DFT results

NiAs-type MgTe (P6_3/mmc, no. 194) by GW (G₀W₀@r2SCAN) -> computed band gap 2.1 eV [expt.: MgTe (zincblende, F-43m): band gap 3.4 eV (direct, low temperature)]
C13H12BrCl2NO5 (P-1) by HSE -> computed band gap 3.8 eV
C18F16 (P-1, no. 2) by HSE -> computed band gap 3.5 eV
In7GaSe5S3 (P3m1, no. 156), pressurized to 1.5 GPa by HLE17 -> computed band gap 0.9 eV
Sr2HgO2Cl2 (C2/m) by TASK -> computed band gap 4.9 eV
Ag3PS4 (Pmn21) by HSE -> computed band gap 2.2 eV [expt.: band gap 2.43 eV (powder, diffuse reflectance)]
Au2InGaO4 (P-3m1) by G0W0 with spin-orbit coupling -> computed band gap 1.0 eV
MgBe3Se4 (P-43m, no. 215) by HSE -> computed band gap 3.7 eV
PbMoF5 (C2/c) by HSE -> computed band gap 3.8 eV
RbPbVS4 (P2_1/m, no. 11) by HSE -> computed band gap 2.5 eV
ordered Sr0.5Ca0.5O (R-3m, no. 166) by HSE -> computed band gap 4.9 eV
TaW2ReS8 (Amm2) by HSE06+D3 -> computed band gap 1.5 eV